Computed values

C10H16Cl2N2O4 (space group P21/c) by hybrid DFT (HSE06) => calculated bandgap 2.52 eV
layered lithium chromium oxide (space group R-3m, No. 166) by r²SCAN+rVV10 => cell volume per atom 8.6 Å^3/atom; vs measured: volume 8.76 Å³/atom (diffraction)
orthorhombic Au4ScSi2 (space group Cmmm, No. 65) by DFT (r2SCAN) => calculated band gap in the presence of spin-orbit coupling 0.00 eV
monoclinic Bi2SbTe6Tl3 (space group C2/m, No. 12) by r²SCAN+rVV10 => cell volume per atom 34.2 Å^3/atom
cubic Al5Bi3S12 (space group Ia-3d, No. 230), evaluated at temperature T = 300 K by DFT (r2SCAN) => lattice thermal conductivity κ_L 0.86 W/mK, isotopically pure lattice thermal conductivity 0.87 W/mK, lattice thermal conductivity κ_L for 100 nm grains 0.82 W/mK, thermal diffusivity due to phonons 0.50 mm²/s, volumetric heat capacity at constant volume 1.72 MJ/(m³ K), heat-capacity-weighted phonon–phonon linewidth in per cent of frequency 6.6
monoclinic Br6NaRb2Tl (space group P2_1/c, No. 14) by r²SCAN+rVV10 => cell volume per atom 33.1 Å^3/atom
Bi2O2Se(112) (I4/mmm) with a BN(0001) (P6_3/mmc) overlayer, lattice match 2 by r²SCAN+rVV10 => interfacial work of separation 0.360 J m-2, shortest interfacial contact distance 3.18 Å, interface dipole Δ -0.303 eV
cubic GdNi2O4 (space group Fd-3m, No. 227) by r²SCAN+U => D_calc 6.77 g/cc, energy above the convex hull of competing phases 192 meV atom⁻¹, total DOS at the Fermi energy 0.52 per eV per atom
CoW(PO4)2 (space group P21/m) by r²SCAN+U => electron occupation of the 2p subshell per oxygen atom 5.0, band center ε_2p − E_VBM of occupied O states -4.72 eV
trigonal Ba6Cl2O12PtRu2 (0001) (space group P-3m1, No. 164), top layer Cl, then Ba, from the bulk band edges by DFT (r2SCAN) => surface electron affinity 3.08 eV
tetragonal BaLaO4Pd2 (space group P4/mmm, No. 123) by DFT (r2SCAN) => minimum plasma energy over polarizations 0.45 eV, E_p,mid/E_p,max of the three principal plasma energies 1, integrated solar absorptance A_sol of an optically flat surface 65 %, daylight transmittance at a film thickness of 10 nm 68 %, localised surface plasmon Q factor (−ε_1/ε_2) for 633 nm light 0.00, power reflection coefficient at 633 nm 20 %
monoclinic Pt3Se2 (space group P2_1/m, No. 11) by r²SCAN+rVV10 => cell volume per atom 18.8 Å^3/atom
monoclinic Br4NbRbS (space group C2, No. 5) by r²SCAN+rVV10 shifted to the HSE06 gap => calculated onset energy in excess of the band gap E_g 0.20 eV, photon energy at which the direct absorption coefficient reaches 10 μm⁻¹ 3.22 eV, direct-transition absorption coefficient α(589 nm) 0.00 per μm, ideal PCE at 0.5 μm absorber thickness (direct transitions only) 6.8 %
monoclinic BaGa2O10Sc2Sr3 (space group P2_1, No. 4) by Boltzmann equation in the hybrid HSE06 => coherence fraction κ_C/κ_L at room temperature (HSE06, BTE) 27.51 %, ratio of largest to smallest principal lattice thermal conductivity at room temperature from the phonon Boltzmann equation at the HSE06 level 1.25, phonon thermal conductivity κ_ph in the direction where it is lowest, from the Boltzmann equation with HSE06 at room temperature 2.08 W/mK, average frequency-normalised phonon broadening at room temperature at the HSE06 level 3.6 %, average lattice thermal conductivity at room temperature from the Boltzmann transport equation (HSE06) 2.40 W/mK
Mg2HfZrRh2Ga2 (space group P-4m2) by PET-OMat-S (machine-learned potential) (remark: without LO-TO splitting) => highest phonon wavenumber at q = 0 (without LO–TO splitting) 274 cm⁻¹
perovskite NaO3Os, neutral vacant Na site (VNa), under sodium-rich conditions by DFT (r2SCAN) => unrelaxed formation energy E_f 3.44 eV
tetragonal Hf2InPt2 (space group P4/mbm, No. 127) by DFT (r2SCAN) => Bader partial charge averaged over Hf sites 1.83 e, Bader partial charge averaged over Pt sites -1.82 e, Bader partial charge averaged over In sites -0.01 e
trigonal BaMnO6Pt (space group P312, No. 149), evaluated at temperature T = 300 K by DFT (r2SCAN) => frequency below which phonons contribute 50% of κ_L in 100 nm grains 70 cm⁻¹, frequency below which phonons contribute 90% of κ_L in 100 nm grains 221 cm⁻¹
tetragonal Cu2PdPt (space group P4/mmm, No. 123) by DFT (r2SCAN) => mean Bader basin volume V_Bader of Pd 15.4 Å³, mean Bader basin volume V_Bader of Pt 17.1 Å³, mean Bader basin volume V_Bader of Cu 10.3 Å³
monoclinic LiPa2Pt3 (space group C2/m, No. 12) by DFT (r2SCAN) => calculated band gap in the presence of spin-orbit coupling 0.00 eV
tetragonal Ag2BGaSe4 (space group I-4, No. 82) by PET-OMAD-S (machine-learned potential) (remark: without LO-TO splitting) => highest phonon wavenumber at q = 0 (without LO–TO splitting) 536 cm⁻¹
SnGe2Si2 (space group R3m) by PET-OMAD-S (machine-learned potential) => elastic constant C44 31.08 GPa, Poisson's ratio (Hill) 0.268, Vickers hardness (empirical model) 5.320 GPa, polycrystalline longitudinal elastic wave velocity v_l 4.986 km s⁻¹, aggregate shear-wave velocity V_S 2.806 km s⁻¹, elastic-constant Debye temperature T_D 323.3 K
monoclinic CoHfS3Tl (space group P2_1/m, No. 11) by DFT (r2SCAN) => magnitude of the spin contribution to the cobalt magnetic moment in the presence of SOC 1.72 μB
orthorhombic B3CsGeO7 (space group Pna2_1, No. 33) by DFT (r2SCAN) => highest polar LO phonon frequency 1523 cm⁻¹
monoclinic Br8Hg2V3 (space group C2/m, No. 12) by hybrid DFT (HSE06) => calculated minimum vertical gap between the valence and conduction bands 0.27 eV
trigonal BaCa2S3 (space group P-3m1, No. 164) by r²SCAN+rVV10 and r²SCAN => strongest IR peak position 210 cm⁻¹, intensity of the strongest infrared line 1388 km/mol, infrared intensity sum 2576 km/mol, highest polar LO phonon frequency 325 cm⁻¹
Ca3PbS4 (space group I-43m) by hybrid DFT (HSE06) => calculated bandgap 3.27 eV
W4Mn3 (space group P6/mmm) by DFT (r2SCAN) => Bader partial charge averaged over W sites -0.01 e, Bader partial charge averaged over Mn sites 0.01 e
rhombohedral Fe3VZr2 (space group R-3m, No. 166), at p = 8 GPa by DFT (r2SCAN) (remark: doubtful) => lowest zone-centre optic mode frequency (negative when imaginary) 164.7 cm⁻¹
cubic I6RbTa (space group F-43m, No. 216) by r²SCAN+rVV10 => n-type DOS effective mass 4.0 m₀, N_c at room temperature 2e+20 cm⁻³, energy separation to the next conduction band 0.00 eV, hole effective mass 1.1 m₀, density of states effective mass of holes 4.8 m₀, VB effective density of states at room temperature 2.7e+20 cm⁻³
monoclinic I5Rb2V (space group Cm, No. 8) by r²SCAN+U+rVV10 => net magnetization 0.00 μ_B/atom
tetragonal Fe2Ga2Ge3 (space group P-4m2, No. 115) by DFT (r2SCAN) => cell volume per atom 17.8 Å^3/atom